| Formula | Space group | Case | Functional | Remark | Result | experiment |
|---|---|---|---|---|---|---|
| calcium carbonate | Pna2_1 | - | r2SCAN meta-GGA | - | formation energy -2.4 eV per atom | CaCO3 (trigonal, R-3c): formation enthalpy = -1207 kJ/mol, or -2.502 eV/atom |
| cubic barium fluoride | Fm-3m | - | GLLB-SC | - | hole effective mass (harmonic mean over directions) 7.281 m_e | - |
| fluorite-type PtGa2 | - | +2% biaxial strain parallel to (110) | GGA-PBEsol | - | resistivity ρ at 300 K 12 μΩ cm | unstrained PtGa2 (Fm-3m): resistivity = 19.05 μΩ cm (single crystal, 293 K, four-probe) |
| CsBaP | P4/nmm | - | r2SCAN+rVV10 | - | formation energy -0.9 eV per atom | - |
| tetragonal bismuth oxyiodide | - | 2D sheet, 1-layer slab | PET-MAD-S 1.6+D3(BJ) (machine-learned potential) | - | energy of cleavage 0.3 J/m^2 | - |
| sphalerite-type cadmium telluride | - | +0.75% biaxial strain parallel to (001) | HSE06@PBE | - | computed E_gap 1.3 eV | unstrained CdTe (F-43m): band gap = 1.44 eV |
| Rh3SBr7 | P3m1 | - | the Bethe-Salpeter equation (on r2SCAN's bands) | - | total oscillator strength of the first bright excitonic transition 0.07 per nm³; ΔEST 277.2 meV; oscillator strength f of the lowest-energy bright exciton, maximized over light polarization 0.1 per nm³; BSE binding energy of the lowest singlet exciton 0.432 eV; energy separation from S1 to the first bright excitonic state 352 meV; splitting between the lowest singlet and the first non-dark singlet 247 meV | - |
| Ni3Fe | I4/mmm | Mn substituting for Fe, 1 in 8 | GGA-PBE | - | electronic density of states near the Fermi level (within about 0.4 eV) 0.994 states/eV per atom; near-EF spin polarization -52.00 %; net magnetic moment of the simulation cell (spin only) 37.47 μB; largest atomic spin magnetic moment 3.143 μB | - |
| BeB2O4 | R-3 | - | r2SCAN meta-GGA | - | self-trapping energy EST of a hole 0.93 eV; hole polaron level above the VBM 2.39 eV | - |
| Mg2ZnP2 | P3m1 | - | a calculation of effective masses (r2SCAN on HSE06's structure, without spin-orbit coupling) | - | smallest principal effective mass of holes 0.19 m_e; effective hole mass mh* along the direction of largest mass 1.53 m_e; splitting between the top two valence bands at the VBM 0.15 eV; minimum energy separation to the next conduction band for states near the CBM 0.89 eV; smallest separation ΔE_min to the next band for near-edge hole states 0.07 eV; abs(Ec↑ − Ec↓) 0.00 eV | - |
| Pr2Fe3Co6Si9 | I4/mmm | - | r2SCAN meta-GGA | 4f moments left out; the magnetic order is undecided | magnetization M 0.1 μB/atom | - |
| Cs2Te5 | Cmcm | - | r2SCAN+rVV10 | - | formation energy -0.7 eV per atom | - |